Calculated properties

formula	symmetry	case	functional	remark	result	lab value
Pt<sub>2</sub>Si (101) (I4/mmm)/Sb<sub>2</sub>Te<sub>3</sub> (0001) (R-3m)	-	-	r2SCAN+rVV10	this method failed a lab check: work of separation	work of separation 0.89 J/m²	-
Y4CTe3	Cmmm	-	DFT-HSE06	-	theoretical band gap with spin-orbit coupling 0.00 eV	-
LiTl2CuS2	Ibam	-	r2SCAN+rVV10	-	mean electron effective mass 0.32 electron masses	-
SrF<sub>2</sub> (111) (Fm-3m) grown on AgAlSe<sub>2</sub> (101) (I-42d), lattice match 2	-	-	r2SCAN+rVV10 with HSE06 band edges	-	valence offset (film less substrate) -4.43 eV; conduction offset (film less substrate) 2.33 eV	-
SC16 GaAs	Pa-3	uniaxial strain ε = +1% along [001]	GFN1-xTB (tight binding)	without LO-TO splitting	highest zone-center phonon frequency 229 cm⁻¹	unstrained GaAs (F-43m): highest zone-centre phonon 269.1 cm⁻¹ (polycrystal, 295 K, micro-Raman)
Ta<sub>4</sub>FeP	P4/mcc	-	r2SCAN + spin-orbit coupling	-	orbital moments (spins along c, Ta) -0.004 μB; orbital moments (spins along c, Fe) 0.104 μB; orbital moments (spins along a, Fe) 0.062 μB	-
Na<sub>2</sub>TlVBr<sub>6</sub>	P1	-	r2SCAN+U+rVV10	-	volume 30 Å³ per atom	-
YScCSe	P6<sub>3</sub>mc	-	OFR2	-	density of states within about 0.2 eV of the Fermi level 0.053 states/eV per atom	-
Ca<sub>2</sub>RhRuO<sub>6</sub>	P2<sub>1</sub>/c	-	DFT-r2SCAN	-	Curie temperature 63 K; mean field temperature 87 K; Curie Weiss temperature 87 K; magnon bandwidth 27 meV; spin wave stiffness 55 meV Å²; exchange stiffness 0.58 pJ/m	-
MgTiMoO<sub>6</sub>	P4<sub>2</sub>nm	-	DFT-r2SCAN	-	theoretical band gap 1.7 eV	-
InGaCrF6	C2	at 300 K	r2SCAN+U	-	median free path (heat carriers) 2.0 nm; median speed (heat carriers) 1.5 km/s; median lifetime (heat carriers) 1.7 ps	-
CsCl-type RhIn	Pm-3m	-	DFT-r2SCAN	-	volume 16 Å³ per atom	volume 16.32 Å³/atom (diffraction)
Hf3Rh5	Cmmm	-	DFT-r2SCAN	-	interband ε2 (0.5 eV) 59; interband ε2 (0.75 eV) 43; interband ε2 (1 eV) 32; interband ε2 (1.25 eV) 35; interband ε2 (1.5 eV) 28; interband ε2 (2 eV) 22	-
DyZnPO	R-3m	(0001) face, Zn-terminated, with P beneath	DFT-r2SCAN	4f levels left out	tensile surface stress averaged over directions -0.1 N/m	-
Ti<sub>3</sub>PtN	Cmcm	-	DFT-r2SCAN	-	formation energy -1.3 eV per atom	-
V<sub>2</sub>RuRh<sub>9</sub>	P4/mmm	-	DFT-r2SCAN	-	nearest neighbours (Rh–Rh) 2.66 Å; nearest neighbours (V–Rh) 2.66 Å; nearest neighbours (Ru–Rh) 2.67 Å	-